When Mg2Sn2Se3Te (Cm) is calculated with r2SCAN, the crystal density is 5.227 g cm⁻³, the avg. NN distance rNN is 2.798 angstrom, the a is 13.72 angstrom, the b-axis length is 4.137 angstrom, the c is 7.390 angstrom and the conventional unit cell angle β is 99.84 °.

When rhombohedral TiSe₂ (titanium diselenide) (R3̄m) is calculated with HSE06, the calculated band gap Eg is 0.00 eV. In experiments on TiSe2 (1T, normal state (1x1x1), P-3m1), the band gap is 0.08 eV (300 K, ARPES).

We ran r²SCAN+rVV10 on monoclinic Rb₂LiNbCl₆ (C2/m) and found that its Rb 4p orbital occupancy per atom is 6.0, its rubidium 4p band centre (filled states only, valence band top at zero) is -11.34 eV, its Nb 4d orbital occupancy per atom is 3.7, its Cl 3p orbital occupancy per atom is 5.6 and its chlorine 3p band centre (filled states only, valence band top at zero) is -4.23 eV.

When the AlGaN₂(100) [Pmc2₁] [wurtzite (11-20)]/GaN(112̄0) [P6₃mc] interface, fit 2 is calculated with r²SCAN+rVV10 with HSE06 band edges, the valence band offset Ev(film) − Ev(substrate) is -0.454 eV and the conduction band offset Ec(film) − Ec(substrate) is 0.735 eV.

We ran GFN1-xTB (tight binding) on tetragonal ordered InP₀.₂₅As₀.₅Sb₀.₂₅ (P4̄m2) (remark: without LO-TO splitting) and found that its highest phonon wavenumber at q = 0 (without LO–TO splitting) is 326 1/cm.

We ran HSE06 + SOC on the In₀.₁₈₇₅Al₀.₀₆₂₅Ga₀.₇₅N/Ga₀.₆₂₅Al₀.₃₇₅N heterojunction on a (0001) GaN substrate (remark: this method failed a lab check: barrier for holes) and found that its valence band offset Ev(first layer) − Ev(second layer) is 0.389 eV.

When a substitutional lithium impurity at the silicon site in alpha-silicon nitride (P31c) (Wyckoff 6c, x = 0.08, y = 0.51, z = 0) is calculated with DD-RSH-CAM, the (0/-) level relative to the valence band maximum is 1.78 eV, the (0/-) level's depth below the conduction band minimum is 5.52 eV, the (-/3-) level relative to the valence band maximum is 3.45 eV and the (-/3-) level's depth below the conduction band minimum is 3.85 eV.

We ran HSE06 + SOC on tetragonal HfGa₂ (I4₁/amd) and found that its intrinsic σ/τ at 300 K is 370 ×10¹⁸ per Ω m s, its intrinsic σ/τ at 600 K is 370 ×10¹⁸ per Ω m s and its intrinsic σ/τ at 900 K is 370 ×10¹⁸ per Ω m s.

When Ba4OF6 (P63mc) is calculated with r2SCAN, the CBM effective mass is 0.79 m₀.

When rhombohedral Pb₃SnO₆ (R3̄) is calculated with WC, the calculated band gap Eg is 0.89 eV.

When tetragonal Mg₂TaPt₉ (P4/mmm) is calculated with r2SCAN, the interband imaginary permittivity ε″ at 3 eV is 17 and the interband imaginary permittivity ε″ at 5 eV is 6.8.

We ran HSE06 on the (100) surface of monoclinic Sr₂ZnBiP (P2₁/m) (outermost layer P, subsurface Sr, from the bulk band edges) and found that its E_vac − E_CBM is 2.53 eV.